Calculated properties

We ran PET-OMAD-S (machine-learned potential) on face-centered cubic ruthenium (Ru) and found that its orientation-averaged linear thermal expansion coefficient α_L(300 K) is 7.383 ×10⁻⁶ K⁻¹, its Grüneisen parameter at room temperature is 2.480, its Cp (300 K) is 23.89 J/(mol K) and its S at 298.15 K is 30.33 J/(mol K). In the lab, Ru (P63/mmc) shows a linear thermal expansion coefficient of 6.7 10⁻⁶/K (polycrystal, 273 to 373 K) and a standard entropy of 28.5 J/(mol K) (298.15 K, evaluated compilation). In the lab, Ru (hcp, P63/mmc) shows a heat capacity of 24.2 J/(mol K) (293 K).

When ordered Hf0.5Ti0.5O2 in P2/c, #13 is calculated with r²SCAN, the lowest zone-center optical phonon frequency (negative if imaginary) is 111.5 cm-1, the orientation-averaged linear thermal expansion coefficient α_L(300 K) is 2.679 ×10⁻⁶ K⁻¹, the Grüneisen parameter at room temperature is 0.636, the Cp (300 K) is 56.01 J/(mol K) and the S at 298.15 K is 54.60 J/(mol K).

When CrCo7Rh in Imm2 is calculated with PBEsol+DMFT, the Sommerfeld coefficient γ is 87.741 mJ/(mol K²).

We ran PBEsol+DMFT on LaPdGa2Ge in Imm2 and found that its Sommerfeld coefficient γ is 2.495 mJ/(mol K²).